Computed values

vdW-DF3-opt2 predicts that ZrI$_{2}$ [Pnma] has an atomic volume of 31.6 Å³/atom. In the lab, ZrI2 (P21/m) shows a volume of 31.61 Å³/atom (diffraction).
GGA-PBE gives LaNi3O4 [Pm-3n] an atomic volume of 11.4 Å³/atom.
PET-OMAD-S (machine-learned potential) gives A15 Nb3Sn [Pm-3n] (+1.5% biaxial strain in the (001) plane) an atomic volume of 18.5 Å³/atom. In experiments on unstrained Nb3Sn (Pm-3n), the volume is 18.64 Å³/atom (diffraction).
HSE predicts that AgCd$_{2}$GaTe$_{4}$ [I$\bar{4}$] has an atomic volume of 33.1 Å³/atom.
r²SCAN predicts that BP [P63/mmc] has an atomic volume of 10.3 Å³/atom. In the lab, BP (F-43m) shows a volume of 11.68 Å³/atom (diffraction).
vdW-DF-cx gives CuI [Pm] an atomic volume of 26.3 Å³/atom. In the lab, CuI (F-43m) shows a volume of 27.74 Å³/atom (diffraction).
DFT-LDA predicts that GaAs has an atomic volume of 22.5 Å³/atom. In the lab, it shows a volume of 22.59 Å³/atom (diffraction).
r2SCAN+D3 gives BiAuSCl2 [Cmcm] an atomic volume of 24.0 Å³/atom.
PET-MAD-S 1.6 (machine-learned potential) gives MgCd$_{2}$Zn$_{3}$O$_{6}$ [C222] an atomic volume of 13.1 Å³/atom.
r²SCAN predicts that CaSn$_{3}$ [Pm$\bar{3}$m] has an atomic volume of 26.7 Å³/atom. Experimentally, it has a volume of 26.49 Å³/atom (diffraction).
r2SCAN+rVV10 gives RbTiCl$_{3}$ [P6$_{3}$/mmc] an atomic volume of 25.4 Å³/atom.
r²SCAN gives BaAlGeH [P3m1] (biaxially strained by -2% in the (0001) plane) an atomic volume of 20.9 Å³/atom. As measured, unstrained BaAlGeH (P3m1) has a volume of 21.32 Å³/atom (300 K, diffraction).
r²SCAN predicts that Na$_{4}$Pt$_{4}$AgSn [C2] has an atomic volume of 21.4 Å³/atom.
r²SCAN predicts that Ag$_{5}$GaO$_{2}$ [P$\bar{3}$m1] has an atomic volume of 14.7 Å³/atom.
PET-OMAD-S (machine-learned potential) gives AlB$_{2}$ [P6/mmm] an atomic volume of 8.5 Å³/atom.
PET-OMat-S (machine-learned potential) predicts that NaN3 [R-3m] (at 3 GPa) has an atomic volume of 13.7 Å³/atom.
PET-OMAD-S (machine-learned potential) predicts that IrO$_{2}$ [P4$_{2}$/mnm] (under 9 GPa pressure) has an atomic volume of 10.2 Å³/atom. In the lab, IrO2 (P42/mnm) at ambient pressure shows a volume of 10.68 Å³/atom (diffraction).
GGA-PBEsol predicts that rhombohedral Al$_{4}$C$_{3}$ (biaxially strained by -2.4% in the (0001) plane) has an atomic volume of 11.0 Å³/atom. Experimentally, unstrained Al4C3 (R-3m) has a volume of 11.42 Å³/atom (diffraction).
r²SCAN gives LaPdSn [P6$_{3}$mc] an atomic volume of 25.8 Å³/atom.
GGA-PBEsol predicts that PbTiO$_{3}$ [P4mm] has an atomic volume of 12.5 Å³/atom. Experimentally, it has a volume of 12.66 Å³/atom (90 K, diffraction).
r²SCAN gives AlBP$_{2}$ [P$\bar{4}$m2] (under 10 GPa pressure) an atomic volume of 14.8 Å³/atom.
PET-OMAD-S (machine-learned potential) gives rock-salt RbI [Fm-3m] an atomic volume of 48.5 Å³/atom. Experiment gives RbI (Fm-3m) a volume of 49.47 Å³/atom (diffraction).
r2SCAN+rVV10 gives Tl$_{3}$SnSbSe$_{4}$ [Cm] an atomic volume of 30.7 Å³/atom.
GGA-PBE predicts that PbI$_{2}$ [Pbcn] has an atomic volume of 47.0 Å³/atom. Experiment gives PbI2 (R-3m) a volume of 41.84 Å³/atom (diffraction).